First-principles data

| crystal | symmetry | case | functional | remark | result | experimental value |
|---|---|---|---|---|---|---|
| VMo2B6 | R-3m | - | r2SCAN | - | calculated bandgap 0.00 eV | - |
| NiCoF6 | P-1 | - | r2SCAN+U | - | total magnetic moment per atom 0.12 μB/atom | - |
| ScMoI2Cl4 | Pmma | - | r2SCAN+U | - | volume 33.9 A^3/atom | - |
| L12 ScPt3 | - | - | PET-MAD-S 1.6 (machine-learned potential) | - | volume 15.8 A^3/atom | volume = 15.50 Å³/atom (diffraction) |
| La2Ga2I | P63/mmc | - | PBE | - | crystal density 6.32 g/cm3; E_compound − E_competing phases -16 meV/atom; E_coh 3.94 eV/atom; total DOS at the Fermi energy 0.43 per eV per atom | - |
| ZnMn2F6 | C2/m | - | HSE06 | - | largest atom-resolved magnetic moment 4.28 μB; volume magnetization μ0M 0.51 T; FM stabilisation energy against the most favourable competing order -11 meV per magnetic atom | - |
| ZrRuNiSi2 | I-4m2 | - | SevenNet-0 (machine-learned potential) | without LO-TO splitting | highest optical phonon frequency at Γ 475 cm^-1 | - |
| scheelite-type SrMoO4 | I41/a | - | PBEsol | without LO-TO splitting | highest optical phonon frequency at Γ 881 cm^-1 | highest zone-centre phonon = 886 cm⁻¹ (powder, FT-Raman) |
| FeMo(SO4)3 | Pc | - | r2SCAN | - | crystal density 3.37 g/cm3; E_compound − E_competing phases 18 meV/atom; E_coh 4.65 eV/atom | - |
| NiMn2VO6 | R-3 | - | r2SCAN+rVV10 | the magnetic order is undecided | largest atom-resolved magnetic moment 3.73 μB; volume magnetization μ0M 0.60 T; absolute DOS spin polarization at EF 100 %; FM stabilisation energy against the most favourable competing order -45 meV per magnetic atom | - |
| PbSb2Se2S2 | R-3m | - | r2SCAN+rVV10 | - | m*_DOS,e 0.17 mₑ; m*e along the lightest axis 0.16 mₑ; largest principal value of the conduction-band effective mass tensor 0.27 mₑ; splitting between the lowest and next conduction bands at the conduction band minimum 1.01 eV; m*_DOS,h 0.23 mₑ; mh* along the lightest direction 0.23 mₑ | - |
| Rb2NaP | P63/mmc | - | HSE06 | - | calculated bandgap 0.90 eV | - |
| 3R-CuAlO2 | - | - | PBEsol | - | isotropic shear modulus μ (Hill approximation) 83.13 GPa; Young's modulus (Voigt–Reuss–Hill average) 216.8 GPa; elastic stiffness constant C11 303.0 GPa; elastic stiffness constant C12 78.32 GPa; elastic stiffness constant C13 96.77 GPa | - |
| KSiBO4 | Cm | - | HSE06 | - | calculated bandgap 6.99 eV | - |
| Ca3S2Br2 | R-3m | - | HSE06 | - | calculated smallest direct gap 4.93 eV | - |
| LiMg2HgCd2 | Pmma | wavelength: 250, thickness: 10 | PBEsol | - | CIELAB b* 1; CIE 1976 a,b chroma 1; α_sol (flat surface) 18 %; luminous transmittance in daylight (10 nm film) 20 %; hyperbolic window width ΔE 0.00 eV; difference in reflectivity between polarization directions at a wavelength of 250 nm 2 points | - |
| CrTiF6 | R-3 | - | HSE06 | - | calculated bandgap 2.51 eV | - |
| Ca3CoScO6 | R-3c | - | r2SCAN | - | crystal density 4.20 g/cm3; E_compound − E_competing phases -13 meV/atom; E_coh 5.89 eV/atom | - |
| Cs2TlH2 | P4/nmm | - | r2SCAN | - | calculated bandgap 0.00 eV | - |
| LiZr3PO5 | P3m1 | - | HSE06 | - | volume 12.7 A^3/atom | - |
| HgAu2SiTe4 | I222 | - | r2SCAN+rVV10 | - | shear modulus G 13.9 GPa; elastic modulus (E) 34.7 GPa | - |
| rock-salt CaSe | Fm-3m | - | PBEsol | - | volume 25.2 A^3/atom | - |
| MgNi3C | Pm-3m | - | r2SCAN | - | volume 10.8 A^3/atom | - |
| CsCd13 | Fm-3c | - | PBEsol | - | crystal density 8.087 g/cm3; avg. NN distance rNN 2.956 Å; lattice parameter a 13.78 Å; mean Cs-site bond distance (CN = 24) 3.998 Å | a = 13.92 Å |
| YSCl | Pmmn | - | r2SCAN+rVV10 | - | ΔHf -2.55 eV/atom | - |
| ordered ZnS0.5Te0.5 | P-4m2 | +3% biaxial strain in the (001) plane, other dimensions held | HSEsol | - | calculated bandgap 1.74 eV | unstrained ZnS0.5Te0.5 (alloy): band gap = 2.36 eV |
| rutile GeO2 | P42/mnm | - | r2SCAN | - | ΔHf -1.77 eV/atom | formation enthalpy = -580.2 kJ/mol (crII, 298.15 K) |
| AgAl6 | R-3 | - | EAM (force field) | - | lowest optical phonon frequency at Γ (imaginary shown as negative) 112.5 cm^-1 | - |
| Hf2V3Os | P63/mmc | - | r2SCAN | - | α_sol (flat surface) 38 %; localized surface plasmon resonance quality factor −ε1/ε2 at 450 nm 0.06; spectral reflectance at 450 nm 55 %; difference in reflectivity between polarization directions at a wavelength of 450 nm 7 points | - |
| Li2ZnIn2 | R-3m | - | r2SCAN | - | α_sol (flat surface) 27 %; localized surface plasmon resonance quality factor −ε1/ε2 at 300 nm 2.13; spectral reflectance at 300 nm 78 %; luminous transmittance in daylight (10 nm film) 16 %; difference in reflectivity between polarization directions at a wavelength of 300 nm 0 points; ratio of the two largest principal plasma energies (smaller/larger) 1 | - |
| Ho2Yb7O10 | Cmcm | - | HSE06 | 4f levels left out | calculated bandgap 0.77 eV | - |
| RuO2 | P21/m | no spin | r2SCAN+rVV10 | - | volume 11.1 A^3/atom | RuO2 (P42/mnm): volume = 10.45 Å³/atom (diffraction) |